Computed values

crystal, symmetry, case, theory, remark, result, measured
Ba2PbAs2O6, R-3m, -, r2SCAN, -, electron eff. mass (ab plane) 1.3 m0; electron effective mass me* along the c direction 0.79 m0, -
NdNiO3, Pnma, -, r2SCAN+U, 4f levels left out, net magnetisation without the 4f contribution 1 μB per formula unit; magnetization excluding 4f moments 0.21 T; P(EF) in % without 4f magnetic moments 100, -
Cs2IBr3F2, I4mm, -, r2SCAN, -, formation enthalpy -1.61 eV per atom, -
MnIn2F8, C2/m, calculated at 300 K, r2SCAN+U, -, median group velocity of heat-carrying phonons along the direction of highest thermal conductivity 2.1 km/s; τ_median of heat carriers along the axis of largest κ 2.8 ps, -
Cu2ZrTeSeS, C2/m, -, r2SCAN, -, "bulk-to-shear modulus ratio 2.12; longitudinal wave speed cL 3.59 km/s; transverse elastic wave velocity vt 1.93 km/s; average sound speed v_avg 2.16 km/s; θD 226 K; κph,min 0.51 W/m-K", -
EuOH, R-3m, biaxially strained by -1.5% in the (0001) plane, r2SCAN, -, lowest ω_opt(Γ) (< 0 if imaginary) 101.8 cm^-1, -
reidite (ZrSiO4), I41/a, at 16 GPa, rigid-ion Morse (force field), -, V/N 9.4 A^3/atom, ZrSiO4 (I41/a) at ambient pressure: volume 9.81 Å³/atom (diffraction)
YTc2Si, Cmcm, spin-orbit: if heavy, r2SCAN with the coupling to phonons, -, "r2SCAN electronic specific heat coefficient γ, including any spin-orbit correction 6.33 mJ/(mol K²)", -